compound  symmetry  case  method  remark  result  expt.
F-43m InP(111)B on R-3m RbNdSe2(0001)  -  -  r²SCAN+rVV10 with HSE06 band edges  4f levels left out  valence offset (film less substrate) 0.20 eV; conduction offset (film less substrate) -0.93 eV  -
orthorhombic InNbB2O6  Pmn21, no. 31  p-type carriers  HSE06 + SOC  -  Seebeck coefficient at 300 K (doping 1e+18 per cm³) 588 μV/K; Seebeck coefficient at 300 K (doping 1e+19 per cm³) 390 μV/K; Seebeck coefficient at 300 K (doping 1e+20 per cm³) 203 μV/K; Seebeck coefficient at 300 K (doping 1e+21 per cm³) 69 μV/K  -
Rh2O3(II)-type In2O3  -  at a temperature of 300 K  r2SCAN  -  frequency below which heat is carried in 100 nm grains (50%) 87 cm-1; frequency below which heat is carried in 100 nm grains (90%) 197 cm-1  -
rhombohedral Lu6WO12  R-3, no. 148  at a temperature of 600 K  r2SCAN  -  lattice thermal conductivity (a) 2.1 W/(m K); lattice thermal conductivity (b) 2.1 W/(m K); lattice thermal conductivity (c) 2.6 W/(m K)  -
orthorhombic CsB3O5  P212121, no. 19  electrons in the conduction band  r²SCAN + SOC  -  highest power factor over relaxation time (300 K) 3.1 ×10¹⁰ W/(m K² s); highest power factor over relaxation time (600 K) 8.3 ×10¹⁰ W/(m K² s); highest power factor over relaxation time (900 K) 15 ×10¹⁰ W/(m K² s)  -
Sc4Rh2CuIn  R-3m  -  r2SCAN  -  interband ε2 (3 eV) 11; interband ε2 (5 eV) 9.2  -
tetragonal DyCuOSe  P4/nmm, no. 129  electrons in the conduction band  r²SCAN + SOC  -  Seebeck coefficient at 600 K (doping 1e+18 per cm³) -418 μV/K; Seebeck coefficient at 600 K (doping 1e+19 per cm³) -228 μV/K; Seebeck coefficient at 600 K (doping 1e+20 per cm³) -84 μV/K  -
triclinic Au5Al2Sn2  P-1, no. 2  -  r2SCAN  -  volume 21.0 Å³/atom  -
SrAg3Rh4O12  Im-3  -  r2SCAN  -  net moment 0.04 μB/atom  -
SnO2  Fd-3m  -  HSE06  -  volume 14.8 Å³/atom  SnO2 (P42/mnm): volume = 11.91 Å³/atom (diffraction)
monoclinic SrNiP2O7  P21/c, no. 14  -  r²SCAN+U  -  electron density of states mass 14 m_e; effective density of conduction states at 300 K 1.3e+21 per cm³; distance to the next conduction band of its spin 0.00 eV; hole density of states mass 19 m_e; effective density of valence states at 300 K 2.1e+21 per cm³; distance to the next valence band of its spin 0.00 eV  -
SrPbC4N4S4  C2  on the lattice of BaPbC4N4S4  SevenNet-l3i5 (machine-learned potential)  -  lowest optical phonon at the zone centre (negative if imaginary) 36.60 cm⁻¹  -
monoclinic Cd2BeBr6  C2/c, no. 15  -  r²SCAN+rVV10  -  mean Bader basin volume (Cd) 19.3 Å³; mean Bader basin volume (Be) 2.1 Å³; mean Bader basin volume (Br) 37.3 Å³  -
triclinic Sr2CoPdO6  P-1, no. 2  -  r²SCAN+U  -  states at the Fermi level 0.76 per eV per atom  -
rock-salt CeO  -  -  r2SCAN  -  shear modulus 77.6 GPa; Young's modulus 192 GPa  -
Ag2CuPSe4  I-4  -  HSE06  -  calculated least direct gap 1.28 eV; calculated band gap with spin-orbit coupling 1.23 eV  -
orthorhombic BaSiN2(010) with a monoclinic Ta2O5(100) overlayer  -  -  r²SCAN+rVV10 with HSE06 band edges  -  valence offset (film less substrate) -4.14 eV; conduction offset (film less substrate) -3.59 eV  -
orthorhombic BaLaCuTe2S  Cmcm, no. 63  -  HSE06  -  calculated band gap 1.36 eV  -
monoclinic La5Se5S2  C2/m, no. 12  -  r²SCAN+rVV10  -  elastic constant (C11) 99.9 GPa; elastic constant (C12) 51.2 GPa; elastic constant (C13) 49.6 GPa; elastic constant (C22) 113 GPa; elastic constant (C23) 40.3 GPa; elastic constant (C33) 96.0 GPa  -
monoclinic K2Ce2US6  C2/m, no. 12  -  r²SCAN+rVV10  -  largest spin moment within a sphere 1.92 μB  -
tetragonal MnFe3  I4/mmm, no. 139  -  r2SCAN  -  absorption of a small sphere in water (400 to 700 nm) 17 μm²/μm³; absorption of a small sphere in water (700 to 1350 nm) 7.4 μm²/μm³  -
monoclinic Ba6As2NBr3  C2/m, no. 12  -  r²SCAN + SOC  -  valence spin splitting 0.00 meV; valence spin splitting coefficient α 0.00 eV Å; conduction spin splitting 0.00 meV; conduction spin splitting coefficient α 0.00 eV Å  -
monoclinic Ca2RhSbO6  P21/c, no. 14  -  r2SCAN  -  mean Bader charge (Ca) 1.60 e; mean Bader charge (Rh) 1.40 e; mean Bader charge (Sb) 3.01 e; mean Bader charge (O) -1.27 e  -
cubic CuBr(110)/monoclinic Al2O3(100) interface, fit 2  -  -  r²SCAN+rVV10  -  work of separation 0.0818 J/m²; shortest distance across 2.06 Å; interface dipole 0.655 eV  -
monoclinic Pd3NiGe4  Pm, no. 6  -  MACE-MPA-0 (machine-learned potential)  -  energy of formation -0.40 eV/atom  -
Pd3Bi2As  Cmc21  -  r2SCAN  -  mean Bader basin volume (Pd) 18.4 Å³; mean Bader basin volume (Bi) 25.0 Å³; mean Bader basin volume (As) 17.8 Å³  -
ErPt2  Fd-3m  -  r2SCAN  -  plasma frequency 3.96 eV; rms Fermi velocity 4.69 ×10⁵ m/s; resistivity times mean free path 15.7 ×10⁻¹⁶ Ω m²  -
Pm-3m Rb3AuO(100) on Fm-3m RbF(100)  -  -  r²SCAN+rVV10  -  work of separation 0.294 J/m²; shortest distance across 2.73 Å; interface dipole 0.266 eV  -
Y2Co4Si3P  P4mm  neutral H interstitial, 40-atom cell, from the pure elements  r2SCAN  doubtful  defect formation energy 0.24 eV  -
La2CoCu  Amm2  -  r2SCAN  -  energy of formation -0.02 eV/atom  -
amorphous (HfO2)0.503(SiO2)0.38(Al2O3)0.061(Y2O3)0.056  -  -  r²SCAN+rVV10  a learned potential made the glass; this method failed its lab check; its conductivities tend to be low  Allen-Feldman thermal conductivity (600 K) 0.827 W/(m K)  -
Zn2ZrF8  C2/m  at 300 K  r2SCAN  -  frequency below which heat is carried (50%) 52 cm-1; frequency below which heat is carried (90%) 209 cm-1  -